{"compound": "CuBe₂O₂F", "space_group": "Cmc2₁, no. 36", "method": "r²SCAN", "bulk modulus [GPa]": 142}
{"compound": "zvyagintsevite (Pd₃Pb)", "method": "LDA", "bulk modulus [GPa]": 178}
{"compound": "YSc3Sb4", "space_group": "Pm-3m", "method": "PBEsol", "bulk modulus [GPa]": 69}
{"compound": "SrAlSn", "space_group": "P6₃/mmc, no. 194", "method": "r²SCAN", "bulk modulus [GPa]": 42}
{"compound": "KLuS₂", "space_group": "R3̄m, no. 166", "method": "PET-OMAD-S (machine-learned potential)", "bulk modulus [GPa]": 43}
{"compound": "KGdBe₂Ge₂", "space_group": "P3̄m1, no. 164", "method": "r²SCAN", "bulk modulus [GPa]": 50}
{"compound": "Pt₂Ge", "space_group": "I4/mmm, no. 139", "method": "PBE", "bulk modulus [GPa]": 177}
{"compound": "Mg₈Pb₃Si", "space_group": "Pm3̄m, no. 221", "method": "PBEsol", "bulk modulus [GPa]": 43}
{"compound": "omega-phase Ti", "method": "PBEsol", "bulk modulus [GPa]": 120, "experiment": "bulk modulus 107 GPa (equation of state from high pressure-temperature diffraction)"}
{"compound": "NaInO₂", "space_group": "R3̄m, no. 166", "system": "uniaxial strain ε = -2.25% along [0001]", "method": "PBEsol", "bulk modulus [GPa]": 106}
{"compound": "Hf₃WAl₂C₂", "space_group": "P3m1, no. 156", "method": "PET-MAD-S 1.6 (machine-learned potential)", "bulk modulus [GPa]": 149}
{"compound": "BaCo₂Ga₂", "space_group": "I4/mmm, no. 139", "method": "r²SCAN", "bulk modulus [GPa]": 45}
{"compound": "zinc-blende CdSe", "method": "PBEsol", "bulk modulus [GPa]": 52, "experiment": "CdSe (wurtzite, P63mc): bulk modulus 53 GPa"}
{"compound": "α-Zr", "space_group": "P63/mmc", "method": "PBEsol", "bulk modulus [GPa]": 99, "experiment": "bulk modulus 89.8 GPa (hcp, polycrystal, 298 K)"}
{"compound": "ordered GeS₀.₅Se₀.₅", "space_group": "R3̄m, no. 166", "method": "PET-MAD-S 1.6 (machine-learned potential)", "bulk modulus [GPa]": 57}
{"compound": "merenskyite (PdTe₂)", "system": "at p = 2 GPa", "method": "PET-OMAD-S (machine-learned potential)", "bulk modulus [GPa]": 87, "experiment": "PdTe2 (trigonal layered CdI2-type, P-3m1): bulk modulus 59 GPa (powder, 300 K, high-pressure XRD)"}
{"compound": "rutile ReO₂", "method": "PBE", "bulk modulus [GPa]": 298}
{"compound": "Ti2AlB6", "space_group": "R-3m", "method": "LDA", "bulk modulus [GPa]": 256}
{"compound": "PdInGa", "space_group": "P4/nmm, no. 129", "method": "r²SCAN", "bulk modulus [GPa]": 99}
{"compound": "Tm₃Ag₇In₂", "space_group": "P3̄m1, no. 164", "method": "PBE", "bulk modulus [GPa]": 80}
{"compound": "PbPtF₆", "space_group": "R3̄m, no. 166", "method": "r²SCAN", "bulk modulus [GPa]": 68}
{"compound": "zinc-blende InP", "system": "biaxially strained by +0.75% in the (111) plane", "method": "PBEsol", "bulk modulus [GPa]": 63, "experiment": "unstrained InP (F-43m): bulk modulus 72.7 GPa"}
{"compound": "Ti₃BiN", "space_group": "Cmcm, no. 63", "method": "r²SCAN", "bulk modulus [GPa]": 119}
{"compound": "RbAl(CO₃)₂", "space_group": "R3̄m, no. 166", "method": "r²SCAN+rVV10", "bulk modulus [GPa]": 74}
{"compound": "TaHfC₂", "space_group": "P3̄m1, no. 164", "method": "PBEsol", "bulk modulus [GPa]": 266}
{"compound": "YRu₃B₂", "space_group": "P6/mmm, no. 191", "method": "PBEsol", "bulk modulus [GPa]": 242}
{"compound": "AgCuSe", "space_group": "Pnma, no. 62", "method": "r²SCAN+rVV10", "bulk modulus [GPa]": 55}
{"compound": "C14 YbOs₂", "system": "spin-restricted", "method": "r²SCAN", "bulk modulus [GPa]": 221}
{"compound": "TaNbMo", "space_group": "P3m1, no. 156", "method": "PET-OMat-S (machine-learned potential)", "bulk modulus [GPa]": 202, "experiment": "TaNbMo (bcc, Im-3m): bulk modulus 174 GPa (polycrystal, as laser-clad deposit, some gas porosity)"}
{"compound": "Ca₂PI", "space_group": "R3̄m, no. 166", "method": "PBEsol", "bulk modulus [GPa]": 37}
{"compound": "monoclinic Sr₂CoWO₆", "method": "r²SCAN+U", "bulk modulus [GPa]": 149}
{"compound": "ordered MoTe₀.₅S₀.₅Se", "space_group": "R3m, no. 160", "system": "(1+1) SL", "method": "LDA", "bulk modulus [GPa]": 54}